Q: What does r2SCAN give for trigonal Cs2CeF6 [No. 164]?
A: The ε_∞ is 2.37, the min. optical phonon freq. (Γ point) is 37 cm-1 and the maximum zone-center phonon frequency with LO-TO splitting is 507 cm-1.

Q: What does r2SCAN give for rhombohedral BeAuAlO3 [No. 160]?
A: The volume is 10 Å3/atom.

Q: What does r2SCAN give for SnSe, doped with 10^16 cm⁻³ Na, grown at 540 °C with anion share 0.5?
A: The log10 of the hole concentration in cm⁻³ is 19.73, the log10 of the number of compensating elementary charges per cm³ is 14.58, the base-10 logarithm of the equilibrium solubility in cm⁻³ is 20.35 and the chemical potential excess over saturation is -0.849 eV.

Q: What does r2SCAN+rVV10 give for wurtzite MgTe [P63mc] (metal: Mg)?
A: The reduction potential vs. Mg is 0.00 V, the gravimetric magnesium storage capacity in the initial reduction step is 0 mAh/g, the V_ox vs. Mg is 0.99 V and the specific capacity for magnesium removal in the first oxidation step is 176 mAh/g.

Task: estimate the PBEsol with the coupling to phonons result for cubic PtAg3 [No. 221].
Answer: linear specific heat coefficient 4.13 mJ/(mol K²)

Task: estimate the PBEsol result for cubic PdSbTe [No. 198].
Answer: volume 23 Å3/atom
Measurements on PdSbTe (P213) find a volume of 23.27 Å³/atom (diffraction).

Task: estimate the PBE result for trigonal Hf2TiSi3 [No. 164].
Answer: E_f -0.6 eV/atom

Q: What does LDA give for the (100) face of tetragonal LaNi2P2 [No. 139] (film thickness 5.9 Å)?
A: The work function is 4.0 eV.

Task: estimate the r2SCAN+U result for KCoMn2O6 [C2/m].
Answer: theoretical density 3.77 g/cm3

Q: What does PBEsol give for V2C [P-3m1] (on the lattice of Ta2C) (remark: doubtful)?
A: The near-Fermi-level density of states (DOS, window half-width ≈ 0.2 eV) is 0.941 states/eV per atom and the basal-plane resistivity scaling figure of merit (ρ_0λ) is 19.32 10⁻¹⁶ Ω m².

Q: What does r2SCANh give for tetragonal Li3TaS4 [No. 121]?
A: The magnetic moment is 0.0 μ_B/atom.

Task: estimate the PBEsol result for cubic V6NiSi [No. 200] (1/1 SL).
Answer: maximum local spin moment 0.137 Bohr magnetons

Q: What does LDA give for the (010) face of monoclinic NaLiSb2Se4 [No. 8] (film thickness 11.5 Å)?
A: The surface EA is 4.5 eV.

Q: What does r2SCAN give for hexagonal ScAuC [No. 186]?
A: The volume is 15 Å3/atom.

Task: estimate the rVV10 result for B2 cobalt monoaluminide [No. 221].
Answer: volume 12 Å3/atom

Q: What does r2SCAN give for hexagonal Mn2AsF [No. 187]?
A: The theoretical density is 5.06 g/cm3, the E_coh is 3.48 eV/atom and the electronic density of states at the Fermi level N(E_F) is 0.09 per eV per atom.

Q: What does PBEsol give for tetragonal strontium gallium tantalate (Sr2GaTaO6) [No. 87]?
A: The E_f is -2.9 eV/atom.

Q: What does r2SCAN give for triclinic Mn3O5 [No. 2]?
A: The magnetic moment is 0.1 μ_B/atom.

Q: What does r2SCAN+rVV10, with polar phonons by Feynman's polaron give for orthorhombic Ba2MgP2 [No. 72]?
A: The large-polaron mass m_pol (electrons) is 0.438 m0 and the Fröhlich polaron mass for holes is 0.511 m0.

Task: estimate the r2SCAN result for wolframite-type magnesium tungsten oxide.
Answer: theoretical density 6.89 g/cm3 and E_coh 6.16 eV/atom
Experimentally, it has a density of 6.89 g/cm³.

Task: estimate the r2SCAN result for orthorhombic PbSiN2 [No. 33].
Answer: theoretical density 8.09 g/cm3, energy above the convex hull of competing phases 212 meV/atom and E_coh 4.80 eV/atom

Q: What does evGW0 from r2SCAN give for chalcopyrite cadmium germanium diphosphide?
A: The evGW0 direct band gap is 1.73 eV.
As measured, it has a band gap of 1.72 eV.

Q: What does PBEsol give for CaAl2Si2-type BaMg2As2?
A: The lattice constant a is 4.464 Å, the cell length c is 7.654 Å, the theoretical density is 4.221 g/cm3 and the average nearest-neighbor distance ⟨d_NN⟩ is 2.823 Å.

Q: What does r2SCAN+rVV10 give for orthorhombic Ca2Y2S5 [No. 63]?
A: The theoretical density is 3.27 g/cm3, the energy above the convex hull of competing phases is 18 meV/atom and the E_coh is 5.60 eV/atom.

Task: estimate the MACE-MPA-0 (machine-learned potential) result for monoclinic Pd3NiGe2Si2 [No. 6].
Answer: Hill-averaged shear modulus G_H 52.92 GPa, Hill-averaged Young's modulus 139.7 GPa, ν (Hill average) 0.320, longitudinal acoustic velocity (polycrystalline average) 4.969 km s⁻¹, isotropic aggregate V_S 2.559 km s⁻¹ and Θ_D (elastic) 346.8 K

Q: What does r2SCAN give for La2CdSnO6 [P21/c]?
A: The theoretical density is 7.08 g/cm3, the energy above the convex hull of competing phases is 9 meV/atom and the E_coh is 5.63 eV/atom.

Q: What does r2SCAN give for monoclinic BaPb2O4 [No. 12]?
A: The magnetic moment is 0.0 μ_B/atom.

Task: estimate the PBE result for LuPdCd [P-62m].
Answer: volume 21 Å3/atom

Q: What does r2SCAN give for orthorhombic Na3TbHg2Pb2 [No. 42]?
A: The volume is 26 Å3/atom.

Task: estimate the PBE result for tetragonal ZrCu4Al8 [No. 139].
Answer: theoretical density 4.82 g/cm3, energy above the convex hull of competing phases 38 meV/atom, E_coh 3.93 eV/atom and electronic density of states at the Fermi level N(E_F) 0.31 per eV per atom

Q: What does r2SCAN+rVV10 give for orthorhombic Th2RuSnGe2 [No. 44]?
A: The volume is 23 Å3/atom.

Task: estimate the AM05 result for hcp Y [P63/mmc] (at 4.5 GPa).
Answer: near-Fermi-level density of states (DOS, window half-width ≈ 0.2 eV) 1.837 states/eV per atom and average electron speed at the Fermi level 2.725 10⁵ m/s